Computed values

r2SCAN+rVV10 run on KAuSnS₄ (space group P1̄, triclinic) finished: calculated Kane energy at the minimum direct band gap = 0.01 eV
r2SCAN meta-GGA run on SrNb₃O₆ (space group P6₃/mcm, hexagonal) finished: magnetic moment per atom = 0.00 μB per atom
HSE06 hybrid DFT run on Ge₃SiO₈ (space group Cmmm, orthorhombic) finished: V/N = 8.9 A^3/atom
r2SCAN meta-GGA run on Cs2PbSn (space group C2) finished: formation energy per atom = -0.35 eV/atom
DFT (PBEsol) run on Al₃AsSb₂ (space group I4̄m2, tetragonal) finished: V/N = 26.9 A^3/atom
r2SCAN meta-GGA run on USc₂Zr₂Pt₅ (space group Cmcm, orthorhombic) finished: largest atomic magnetic moment = 2.04 μ_B, spontaneous magnetization = 0.00 T, modulus of the electron spin polarization P(EF) = 0.0 %, energy change from FM to the most stable non-FM ordering = -6 meV per magnetic atom
r2SCAN meta-GGA run on hexagonal close-packed technetium finished: V/N = 14.2 A^3/atom; vs measured: volume = 14.30 Å³/atom (diffraction)
r2SCAN meta-GGA run on HgPtS₂ (space group P2₁/c, monoclinic) finished: electron band mass = 0.51 m0
r2SCAN meta-GGA run on ScP₂O₆F (space group I4̄2d, tetragonal) finished: magnetic moment per atom = 0.00 μB per atom
DFT (PBEsol) run on stumpflite (PtSb) finished: electrical resistivity at 300 K = 17.0 micro-ohm cm
r2SCAN meta-GGA run on LiZnHB₂O₅ (space group P1, triclinic) finished: V/N = 9.8 A^3/atom
strained cells' stresses (r2SCAN) run on ZnBe₂S₃ (space group Pmn2₁, orthorhombic), temperature: 300, bands: hse06, carriers: holes, doping: 19 finished: input longitudinal modulus for the AMSET calculation = 162 GPa
DFT (PBE) run on anatase titanium dioxide, at p = 5 GPa finished: V/N = 11.4 A^3/atom; vs measured: TiO2 (I41/amd) at ambient pressure: volume = 11.35 Å³/atom (298 K, diffraction)
r2SCAN with the coupling to phonons run on CuGaAl (space group F4̄3m, cubic) finished: Sommerfeld constant γ from r2SCAN = 2.35 mJ/(mol K²)
r2SCAN meta-GGA run on In₂Sn (space group Fm3̄m, cubic) finished: mass density = 6.266 g/cm3, average nearest-neighbor distance ⟨dNN⟩ = 3.106 Å, a-axis lattice constant = 7.174 Å, ⟨dNN⟩ (In site, 4-fold coordination) = 3.106 Å
r2SCAN meta-GGA run on AgCdVO₄ (space group I4̄, tetragonal) finished: magnetic moment per atom = 0.00 μB per atom